According to DD-RSH-CAM with spin-orbit coupling, ordered GeSe0.5S0.5 in P63mc has a calculated band-gap energy of 0.4 eV. Measurements on GeSe0.5S0.5 (alloy, Pnma) find a band gap of 1.38 eV (polarised absorption and photoreflectance). At the DFT-PBE level, 3R-AgInO2 (ε_biax = +4.5% in the (0001) plane, all other strains zero) shows a strain energy of 36.40 meV per atom and a mean in-plane stress (negative in compression) of 8.074 GPa. At the DFT-PBE level, AuAlGa in F-43m shows a volume of 19 Å³/atom. According to DFT-PBEsol, HfNbC2 in R-3m (on the lattice of HfZrC2) has a softest optical mode frequency at q = 0 (negative if unstable) of 124.5 cm⁻¹, a basal-plane resistivity due to electron-phonon scattering at 300 K of 30.34 μΩ-cm, a phonon-limited electrical resistivity ρc at 300 K of 25.99 μΩ-cm, an electron-phonon coupling constant λ of 0.702 and a mean free path of electrons at 300 K of 3.976 nm. According to PBE0@PBE, the (0001) surface plane of GaInO3 in R-3 (14.1 Å thin film) has a surface electron affinity (EA) of 3.8 eV. At the r2SCAN+U level, LaFeO4 in I41/amd shows an electron band mass of 2.32 m0. According to EAM (force field), Ti2PtAl in I4/mmm (remark: doubtful: it relaxed to a cell whose proportions differ from the given one's by over 8%) has a softest optical mode frequency at q = 0 (negative if unstable) of 125.2 cm⁻¹. According to DFT-r2SCAN, CeCd in P4/mmm has a density ρ of 7.16 g/cm3, a formation energy with respect to competing phases of 11 meV per atom and an E_coh of 2.78 eV atom⁻¹.